tvalchrelidzeite (Hg3SbAsS3) by r2SCAN+rVV10 → volume 25.1 Å³/atom [experiment: volume = 24.74 Å³/atom (diffraction)]
ferroelectric lithium metatantalate by HSE06 → volume 10.5 Å³/atom [experiment: volume = 10.57 Å³/atom (293 K, diffraction)]
Os4O5 (Cmcm) by r2SCAN → volume 12.2 Å³/atom
rhombohedral ScAsO3 (No. 160) by MS1 → volume 14.9 Å³/atom
monoclinic CsRbK4Cl6 (No. 12) by r2SCAN → volume 33.7 Å³/atom
tetragonal VRu3Ge2 (No. 129) by r2SCAN → volume 13.5 Å³/atom
cubic PdAuSn (No. 216) by PBEsol → volume 20.4 Å³/atom
rhombohedral Sc2SeP (No. 166) by MACE-MPA-0 (machine-learned potential) → volume 19.6 Å³/atom
La10Cu7O22 (Cmmm) by r2SCAN+U+rVV10 → volume 13.3 Å³/atom
tetragonal Rh2CuAl3 (No. 123) by r2SCAN → volume 13.1 Å³/atom
hexagonal YbAuSb (No. 186) by r2SCAN → volume 24.1 Å³/atom [experiment: volume = 22.87 Å³/atom (diffraction)]
anatase titanium(IV) oxide by WC → volume 11.4 Å³/atom [experiment: volume = 11.37 Å³/atom (298 K, diffraction)]
Sr4YTe5 (I4/m) by r2SCAN+rVV10 → volume 34.9 Å³/atom
orthorhombic ordered HgSe0.125Te0.875 (No. 25) by PET-OMAD-S (machine-learned potential) → volume 33.9 Å³/atom
orthorhombic Tl3Cd2Cl7 (No. 55) by r2SCAN+rVV10 → volume 27.8 Å³/atom
trigonal TiNb3S8 (No. 164), -3% biaxial strain in the (0001) plane by rev-vdW-DF2 → volume 18.0 Å³/atom
hexagonal MgGa2 (No. 194) by r2SCAN → volume 18.4 Å³/atom [experiment: volume = 19.01 Å³/atom (diffraction)]
rhombohedral Sc2Ru3Zn (No. 166) by r2SCAN → volume 16.2 Å³/atom
monoclinic Ca3PbBr6Cl2 (No. 12) by r2SCAN+rVV10 → volume 31.5 Å³/atom
tetragonal PdCu6 (No. 123) by SevenNet-l3i5 (machine-learned potential) → volume 13.4 Å³/atom
cubic V6SnSb (No. 200) by PBEsol → volume 14.6 Å³/atom
orthorhombic Mg2Au3Zn2 (No. 65) by r2SCAN → volume 17.2 Å³/atom
hexagonal Hf10C6As5 (No. 194) by r2SCAN → volume 15.3 Å³/atom
hexagonal TaRu3Co2 (No. 187) by AM05 → volume 13.0 Å³/atom